First-principles data

Compound; Symmetry; System; Theory; Remark; Result; experiment
Fe3V2; I4/mmm, no. 139; -; r²SCAN; -; "states at the Fermi level per eV per atom of its element (V 3d) 0.65; states at the Fermi level per eV per atom of its element (Fe 3d) 0.40"; -
cubic TiBaO3; Pm-3m, no. 221; -; r²SCAN; -; volume 13 Å³/atom; volume = 13.61 Å³/atom (diffraction)
Ga3MnTi4; Pmm2, no. 25; -; r²SCAN; -; calculated band gap 0.0 eV; -
Al2Zr5B8; P-6m2, no. 187; -; r²SCAN; -; "density 5.31 g/cm³; cohesive energy 6.53 eV/atom; states at Fermi level 0.289 per eV per atom"; -
F-43m CdS (110) with a F-43m InP (110) overlayer; -; -; r²SCAN+rVV10 with HSE06 band edges; -; "valence offset (film less substrate) 0.884 eV; conduction offset (film less substrate) 0.156 eV"; "the interface of CdS with InP: conduction band offset = 0.56 eV (in size, p-InP on N-CdS, C-V intercept); the interface of InP with CdS: valence band offset = 0.77 eV (InP's edge is the higher, (110) face, crystalline CdS on InP(110), photoemission)"
ordered inverse spinel TiMg2O4; -; evaluated at temperature T = 600 K; r²SCAN; -; "lattice thermal conductivity (a) 6.1 W/(m K); lattice thermal conductivity (b) 6.1 W/(m K); lattice thermal conductivity (c) 6.2 W/(m K)"; -
PtFeNb6; Pm-3, no. 200; -; r²SCAN; -; magnetic moment 0.0 μB/atom; -
Al4AuPt; P4/mmm, no. 123; -; r²SCAN; -; "mean Bader basin volume (Pt) 39.0 Å³; mean Bader basin volume (Au) 37.2 Å³; mean Bader basin volume (Al) 7.4 Å³"; -
antimonselite (Sb2Se3); -; -; vdW-DF2; -; volume 33 Å³/atom; volume = 26.92 Å³/atom (diffraction)
Sc2IrNi2Pt; C2/c; -; HSE; doubtful: it includes the strain energy of another functional's geometry; energy relative to the C2/m order 16.27 meV/atom; -
Bi4Pd3CaSr2; P-4m2, no. 115; -; r²SCAN+rVV10; -; formation energy -0.7 eV/atom; -
Ca8Rh3Ag2; Cmmm; -; r²SCAN; -; "absorption of a small sphere in water (400 to 700 nm) 35 μm²/μm³; absorption of a small sphere in water (700 to 1350 nm) 5.5 μm²/μm³"; -
MoN deposited on Si (111); -; -; r²SCAN with HSE06 band edges; this method failed its lab check; "electron barrier 0.04 eV; hole barrier 1.07 eV"; -
VHgBr2; P2/c, no. 13; -; r²SCAN+U+rVV10; -; sizes of spin moments (with spin-orbit coupling, V) 2.55 μB; -
AgSrCl4; Pmmn, no. 59; -; r²SCAN+rVV10; -; "states at the Fermi level per eV per atom of its element (Ag 4d) 0.23; states at the Fermi level per eV per atom of its element (Sr 4d) 0.007; states at the Fermi level per eV per atom of its element (Cl 3p) 0.12"; -
SbI3Cl8; P-1, no. 2; -; r²SCAN+rVV10; -; magnetic moment 0.0 μB/atom; -